First-principles data

Within PBEsol, RuRh3 [I4/mmm] is found to have a formation energy of 0.0 eV per atom.
CsRbLi4Br6 [C2/m] was studied in PBEsol, where its speed of sound (shear waves, polycrystal) equals 1.642 km s⁻¹ and its Debye temperature (elastic) equals 180.8 K.
Within r2SCAN, CaMn₂P₂ [I4/mmm] (remark: has imaginary modes; without LO-TO splitting) is found to have a maximum zone-center phonon frequency (no LO-TO splitting) of 318 cm⁻¹.
Within r²SCAN+rVV10, ScGeTe₃ [P2₁/m] is found to have a ⟨ε2^inter⟩ (800–2500 nm) of 8.5.
Fe₂Pd₉Bi [I4/mmm] (at 10 GPa) was studied in PBEsol (remark: not the ground state), where its mean density of states in a window of roughly ±0.4 eV centred on EF equals 0.878 states/eV per atom, its spin polarization ratio near the Fermi energy equals -45.89 % and its maximum local spin moment equals 3.327 μB.
Within r²SCAN+D3(BJ)-ATM, In substituting for Sc (site 2 of 2) in Sc2S3 [Fddd] (1 in 16) is found to have a substitution energy of 4.1 eV.
Measurements on HgIn2S4 (Fd-3m) find a volume of 22.57 Å³/atom (diffraction). HgIn2S4 [Fd-3m] was studied in RPBE, where its V/N equals 25 Å³/atom.
Within r²SCAN+rVV10, Y₅As₂Se [Pnma] is found to have a bulk modulus K of 76 GPa.
Ni₇Pb [P6̄m2] was studied in SevenNet-0 (machine-learned potential), where its VRH shear modulus G equals 48.10 GPa, its isotropic Young's modulus in the Voigt–Reuss–Hill (VRH) scheme equals 130.8 GPa, its elastic modulus C11 equals 195.3 GPa, its elastic modulus C12 equals 122.0 GPa, its elastic modulus C13 equals 119.8 GPa and its elastic modulus C33 equals 310.8 GPa.
CaIrBO₅ [P1̄] was studied in r2SCAN, where its formation energy equals -2.0 eV per atom.
Within HSE06, hole-type charge carriers in Ba₂HoTaO₆ [I4/m] is found to have a Seebeck coefficient S at room temperature and doping concentration 1e+18 cm⁻³ of 763 μV/K, a Seebeck coefficient S at room temperature and doping concentration 1e+19 cm⁻³ of 564 μV/K, a Seebeck coefficient S at room temperature and doping concentration 1e+20 cm⁻³ of 367 μV/K and a Seebeck coefficient S at room temperature and doping concentration 1e+21 cm⁻³ of 175 μV/K.
Ca₂Rh₅ZnSi₂ [P4/mbm] was studied in r2SCAN, where its wavelength of the reflectance dip equals 730 nm and its reflectivity at the dip wavelength equals 50 %.
O on P's site in Sr5P8 [C2/m] (site 4i at 0.29 0 0.74, in the growth that favours it most) was studied in r²SCAN+rVV10 with HSE06 band edges, where its formation energy (EF = Eg/2) equals 1.38 eV.
Within PBEsol, K₂ZrWO₆ [Fm3̄m] (remark: doubtful) is found to have a hole effective mass (harmonic mean over directions) of 1.538 m_0.
Within r2SCAN, Hf₂CSe [P6₃/mmc] is found to have a mean density of states in a window of roughly ±0.2 eV centred on EF of 0.166 states/eV per atom, a VRH shear modulus G of 122.1 GPa, an isotropic Young's modulus in the Voigt–Reuss–Hill (VRH) scheme of 296.4 GPa, an elastic modulus C11 of 317.4 GPa, an elastic modulus C12 of 88.01 GPa and an elastic modulus C13 of 101.6 GPa.
Ti₃NiC [Cmcm] was studied in r2SCAN, where its nearest-neighbour Ti–C distance equals 2.11 angstrom and its nearest-neighbour Ti–Ni distance equals 2.49 angstrom.
Mn5SnBr12 [C2/m] was studied in r²SCAN+U+rVV10, where its me*[010] equals 1.1 m_0 and its electron mass parallel to the a-axis equals 1.2 m_0.
Within r2SCAN, Y₂Au₃Si [Pmm2] is found to have a formation energy of -0.9 eV per atom.
Pb on Zr's site in Pb4Zr3TiO12 [P1] (site 1a at 0.64 0.69 0.88) was studied in r²SCAN with HSE06 band edges, where its FWHM at room temperature of the luminescence from electron capture by a centre of charge -1 equals 0.66 eV.
Ti₂TaAl₅ [I4/mmm] was studied in r2SCAN (remark: metallic, and in good metals electrons carry most of the heat), where its Pugh ratio (K/G) equals 1.57, its longitudinal sound velocity equals 6.68 km s⁻¹, its S-wave velocity VS equals 3.92 km s⁻¹, its mean acoustic wave velocity equals 4.35 km s⁻¹, its Debye temperature equals 515 K and its minimum lattice thermal conductivity κ_min equals 1.3 W m-1 K-1.
Within r²SCAN with spin–orbit coupling, conduction electrons in Sr₆BiAl(BO₃)₆ [R3̄] (remark: The electrons are so heavy that they may hop rather than move in bands, which the calculation assumes) is found to have a Seebeck coefficient S at T = 900 K and doping concentration 1e+18 cm⁻³ of -733 μV/K, a Seebeck coefficient S at T = 900 K and doping concentration 1e+19 cm⁻³ of -535 μV/K, a Seebeck coefficient S at T = 900 K and doping concentration 1e+20 cm⁻³ of -335 μV/K and a Seebeck coefficient S at T = 900 K and doping concentration 1e+21 cm⁻³ of -120 μV/K.
Within r²SCAN with HSE06 band edges, a Be vacancy defect in chalcopyrite BeSnAs₂ is found to have a (-1/-2) CTL above the VBM of 0.57 eV and a (-1/-2) CTL below the CBM of 0.76 eV.
Experimentally, CrB2 (P6/mmm) has a shear modulus of 175 GPa (single crystal, 300 K, rectangular parallelepiped resonance), a Young's modulus of 540 GPa, a Poisson's ratio of 0.207 (300 K, Hill average of measured elastic constants), a C11 of 583.7 GPa (single crystal, 300 K, rectangular parallelepiped resonance), a C12 of 117.3 GPa (single crystal, 300 K, rectangular parallelepiped resonance) and a C13 of 119.7 GPa (single crystal, 300 K, rectangular parallelepiped resonance). AlB2-type CrB₂ [P6/mmm] was studied in PBE+D3, where its isotropic modulus of rigidity equals 206 GPa, its effective isotropic Young modulus Y equals 495 GPa, its isotropic Poisson's ratio equals 0.202, its elastic modulus C11 equals 644 GPa, its elastic modulus C12 equals 149 GPa and its elastic modulus C13 equals 118 GPa.
Within r²SCAN+U shifted to the HSE06 gap, NiSO₄ [Pmn2₁] is found to have a direct absorption onset at α = 1 μm⁻¹ of 5.38 eV, a calculated excess of the optical onset over the energy gap of 0.10 eV, a direct absorption onset at α = 10 μm⁻¹ of 5.55 eV, a coefficient of direct absorption for 589 nm light of 0.00 per μm and an ideal solar cell efficiency for a 0.5 μm thick absorber with direct absorption only of 0.0 %.
KPb₂MoF₈ [P2/m] was studied in r²SCAN+U, where its nearest-neighbour Mo–F distance equals 2.07 angstrom, its nearest-neighbour Pb–F distance equals 2.40 angstrom and its nearest-neighbour K–F distance equals 2.60 angstrom.
Ti3S2Se4 [P-3m1] was studied in LDA, where its V/N equals 19 Å³/atom.
Within r²SCAN+rVV10 with HSE06 band edges, an Y vacancy defect in YMgAlSe₄ [Imma] (in the growth that favours it most) is found to have a ΔEf(q = +3) with the Fermi energy at the VBM of 1.76 eV, a ΔEf(q = +1) with the Fermi energy at the VBM of 1.97 eV, a ΔEf(q = -1) with the Fermi energy at the VBM of 3.25 eV, a ΔEf(q = -2) with the Fermi energy at the VBM of 4.30 eV and a ΔEf(q = -3) with the Fermi energy at the VBM of 5.80 eV.
Within r2SCAN, Sc₂Ir₃Ga [P3̄m1] is found to have a density of states at the Fermi energy including spin-orbit interaction of 0.04 per eV per atom.
Within r2SCAN, a N–Si defect pair (N_Ge–Si_Ge) in diamond-cubic Ge [Fd3̄m] is found to have a pairing energy (positive = bound) for (N_Ge–Si_Ge)⁺¹ from N_Ge⁺¹ + Si_Ge⁰ of 0.13 eV, a pairing energy (positive = bound) for (N_Ge–Si_Ge)⁰ from N_Ge⁰ + Si_Ge⁰ of 0.31 eV and a pairing energy (positive = bound) for (N_Ge–Si_Ge)⁻¹ from N_Ge⁻¹ + Si_Ge⁰ of 0.42 eV.
Within r²SCAN+rVV10, Rb₃Se₂S [P6̄2m] is found to have a VB1–VB2 splitting of 0.00 eV.
Within r²SCAN+rVV10, C5H5AgClN5O4 [P-1] is found to have an energy above the convex hull of 570 meV per atom, a cohesive energy (E_coh) of 4.36 eV per atom and a crystallographic density Dx of 2.59 g/cc.
ZnIn5Ga4 [C2/m] was studied in r2SCAN (remark: elastically unstable), where its second-order elastic constant C46 equals 0.9 GPa.